First-principles data

## cubic Sc$_2$PdPt (Fm-3m)
DFT-r2SCAN results
fraction of incident solar radiation absorbed by a flat surface: 37 %
Q$_{LSP}$ (−ε′/ε″) at 633 nm: 0.91
optical reflectivity at a wavelength of 633 nm: 60 %
visible light transmittance of a film 10 nm thick: 56 %
difference in %R between polarizations (λ = 633 nm): 0 points
ω$_p$,mid/ω$_p$,max (principal values): 1

## monoclinic Cs$_3$Co$_2$Fe$_3$O$_{10}$ (C2)
r2SCAN+U results
density ρ: 3.96 g cm⁻³

## rhombohedral B$_2$PSb (R3m), uniaxially strained by +1.5% along [0001]
PBEsol on HSE06 bands + SOC results
remark: doubtful
hole mobility at 300 K averaged over x, y and z: 2273 cm²/Vs
μ$_h$ along the stress axis at 300 K: 903.5 cm²/Vs
average hole mobility perpendicular to the stress at 300 K: 2957 cm²/Vs

## monoclinic CrO$_2$ (C2/m)
r2SCAN+U results
density ρ: 4.75 g cm⁻³
decomposition energy ΔE$_d$ (compound minus competing phases): 33 meV/atom
electronic DOS g(E$_F$): 0.15 per eV per atom
experiment: CrO2 (rutile, P42/mnm): density = 4.89 g/cm³ (X-ray density)

## Rb3AuPb4H2 (P-4m2)
r2SCAN with spin-orbit coupling results
r2SCAN spin splitting at the conduction band minimum: 3 meV
fraction of the valence-band-edge spin texture along a single axis (r2SCAN): 50 %
valence-band-edge spin splitting calculated with r²SCAN: 94 meV
r2SCAN Rashba coefficient α$_R$ at the CBM: 0.15 eV Å
Rashba spin-orbit coupling strength at the top of the valence band in r2SCAN: 1.43 eV Å

## Al2S3 (R-3c)
PET-OMAD-S (machine-learned potential) results
volume per atom: 17.1 Å³ per atom

## zinc-blende BAs, +1.5% isotropic strain within the (001) plane
PET-OMAD-S (machine-learned potential) results
volume per atom: 13.9 Å³ per atom
experiment: unstrained BAs (F-43m): volume = 13.63 Å³/atom (diffraction)

## DyAs (Fm-3m)
PBEsol, Reuss's bound at 300 K results
PBEsol Reuss bulk modulus K$_R$ at 300 K: 82 GPa

## trigonal La$_2$Se$_3$ (P-3m1)
DFT-PBEsol results
single-crystal elastic constant C33: 46.09 GPa
single-crystal elastic constant C44: 34.93 GPa
ν$_H$: 0.358
longitudinal sound velocity v$_l$ (polycrystalline): 3.516 km/s
polycrystalline shear wave velocity: 1.656 km/s
θ$_D$ from elastic constants: 180.8 K
experiment: La2Se3 (Th3P4-defect structure, I-43d): Debye temperature = 240 K

## cubic AlGa$_2$ (Fm-3m)
DFT-PBEsol results
single-crystal elastic constant C11: 61.68 GPa
single-crystal elastic constant C12: 56.73 GPa
single-crystal elastic constant C44: -3.04 GPa
orientationally averaged unscreened plasma frequency: 9.523 eV
direction-averaged ρλ: 7.482 10⁻¹⁶ Ω m²

## trigonal Al$_2$InGa$_3$As$_6$ (P31m), (0001) biaxial strain, ε$_∥$ = +1.6%, ε$_⊥$ = 0
PBE+D3(BJ) results
m$_h$* (harmonic average over directions): 0.090 m₀

## monoclinic Ru$_2$GeSi (P2$_1$), uniaxially strained by +0.8% along [001]
HSE06@PBE results
remark: doubtful: the step to a band edge, which was taken from another method's bands, may not hold here
theoretical direct gap E$_g$,dir: 0.362 eV
experiment: unstrained RuSi0.5Ge0.5 (alloy, P213): band gap = 0.2 eV (electrical transport)

## cubic BN (F-43m), +1% isotropic strain within the (111) plane
DFT-PBEsol results
m$_h$* (harmonic average over directions): 0.520 m₀
arithmetic mean of the Voigt and Reuss shear moduli: 377.3 GPa
isotropic Young's modulus in the Voigt–Reuss–Hill (VRH) scheme: 839.0 GPa
energy difference ΔE with respect to the unstrained lattice: 3.750 meV/atom
mean in-plane stress (negative in compression): 10.16 GPa
experiment: unstrained BN (cubic (c-BN), F-43m): shear modulus = 405 GPa; unstrained BN (cubic, F-43m): Young's modulus = 850 GPa (ceramic, 298 K)

## rhombohedral BAsO$_3$ (R3c)
r2SCAN+rVV10 results
ΔE$_f$: -1.86 eV/atom

## NiSbAs (Pbca)
DFT-r2SCAN results
theoretical band-gap energy: 0.00 eV

## triclinic LiBe(SO$_4$)F (P-1)
DFT-HSE06 results
theoretical minimum direct band gap: 8.55 eV
density ρ: 2.43 g cm⁻³